Simulation summary

chalcopyrite-type BeSiP2, silicon vacancy; r2SCAN with HSE06 band edges (remark: further charges may be stable); unpaired electron count at charge +2 0.00; unpaired electron count at charge +1 1; unpaired electron count at charge 0 0.00
Cu3In2Sb4 in P-42m, No. 111; r2SCAN+rVV10; formation energy 0.14 eV per atom
B8 AlP, at 8 GPa; MACE-MPA-0 (machine-learned potential); lowest q = 0 optical phonon frequency ν_opt (minus sign if imaginary) 191.6 cm⁻¹
KNpV2O8 in C2/m, No. 12; DFT (r2SCAN); atomic volume 17.6 Å³ per atom
Ba2SrFe2TiO8 in P4/mmm, No. 123; r2SCAN+U; formation energy -2.75 eV per atom
alpha-Bi2O2(SeO3) in Aem2, No. 39; r2SCAN+D4; density 7.54 g/cm^3; formation energy ΔE_cp relative to the most competing phases -52 meV atom⁻¹
L12 ThRh3; r2SCAN+rVV10, corrected for spin-orbit coupling; formation energy -0.74 eV per atom; vs experiment: formation enthalpy = -241 kJ/mol (high-temperature direct synthesis calorimetry)
KCdFBrCl in Cm, No. 8; LC-ωPBE; calculated band-gap energy 9.97 eV